DFT (PBEsol) run on zinc-blende GaSb finished: isotropically averaged linear thermal expansion coefficient (TEC) at 300 K = 6.459 ppm/°C, Grüneisen coefficient at a temperature of 300 K = 0.727, Cp at 300 K = 47.80 J/(mol K), S at 298.15 K = 77.54 J/(mol K); vs lab value: linear thermal expansion coefficient 6.9 10⁻⁶/K (zincblende, 300 K), Grüneisen parameter 0.75 (high-temperature value, thermal expansion), heat capacity 48 J/(mol K), standard entropy 18.18 cal/(mol K) (298.15 K)
PET-OMAD-S (machine-learned potential) run on TaAs2 (tantalum arsenide) (I4/mmm) finished: softest optical mode frequency at q = 0 (negative if unstable) = 136.3 cm-1, isotropically averaged linear thermal expansion coefficient (TEC) at 300 K = 11.88 ppm/°C, CTE perpendicular to c at 300 K = 10.68 ppm/°C, linear thermal expansion coefficient parallel to the c axis at 300 K = 14.28 ppm/°C, Grüneisen coefficient at a temperature of 300 K = 2.123, Cp at 300 K = 73.47 J/(mol K)
PBEsol, quasi-harmonic to first order, at constant pressure, with the electrons' part, if any run on AgZnIn4 (I422) finished: PBEsol specific heat at constant pressure at 300 K = 157.2 J/(mol K)
PET-OMAD-S (machine-learned potential) run on Sc2SeS (P4/mmm) finished: isotropically averaged linear thermal expansion coefficient (TEC) at 300 K = 15.62 ppm/°C, Grüneisen coefficient at a temperature of 300 K = 2.155, Cp at 300 K = 94.44 J/(mol K), S at 298.15 K = 114.76 J/(mol K)
DFT (PBEsol) run on BaMg2 (P63/mmc) finished: softest optical mode frequency at q = 0 (negative if unstable) = 49.05 cm-1, isotropically averaged linear thermal expansion coefficient (TEC) at 300 K = 23.12 ppm/°C, Grüneisen coefficient at a temperature of 300 K = 1.267, Cp at 300 K = 76.17 J/(mol K), S at 298.15 K = 126.36 J/(mol K)
PET-OMAD-S (machine-learned potential) run on Ca6AsP2I3 (C2/m) finished: isotropically averaged linear thermal expansion coefficient (TEC) at 300 K = 22.84 ppm/°C, Grüneisen coefficient at a temperature of 300 K = 1.611, Cp at 300 K = 294.5 J/(mol K), S at 298.15 K = 458.2 J/(mol K)
PBEsol, quasi-harmonic to first order, at constant pressure, with the electrons' part, if any run on MoMnP (molybdenum manganese phosphide) (P-62m) finished: PBEsol specific heat at constant pressure at 300 K = 68.1 J/(mol K)
DFT (PBEsol) run on ScAlN2 (scandium aluminum nitride) (R-3m) finished: S at 298.15 K = 52.88 J/(mol K)
PBEsol, quasi-harmonic to first order, at constant pressure, with the electrons' part, if any run on Ti4C3N (Pm-3m) finished: PBEsol specific heat at constant pressure at 300 K = 138.4 J/(mol K)
PBEsol, quasi-harmonic to first order, at constant pressure, with the electrons' part, if any run on Mo6Be2C7 (molybdenum beryllium carbide) (R-3m) finished: PBEsol specific heat at constant pressure at 300 K = 243 J/(mol K)
DFT (PBEsol) run on rock-salt LaP finished: isotropically averaged linear thermal expansion coefficient (TEC) at 300 K = 8.996 ppm/°C, Grüneisen coefficient at a temperature of 300 K = 1.441, Cp at 300 K = 47.54 J/(mol K), S at 298.15 K = 66.26 J/(mol K); vs lab value: heat capacity 44.36 J/(mol K) (single crystal, 300 K, relaxation calorimetry)
self-consistent phonons (a learned potential corrected by PBEsol, on DFT's structure as the potential relaxed it when warm) run on PbBr2 (lead bromide) (P4_2/mnm), temperature: 300 finished: vibrational entropy at 300 K (SCPH, PBEsol-corrected ML potential) = 168.9 J/(mol K); vs lab value: PbBr2 (orthorhombic, Pnma): standard entropy 161.5 J/(mol K) (298 K)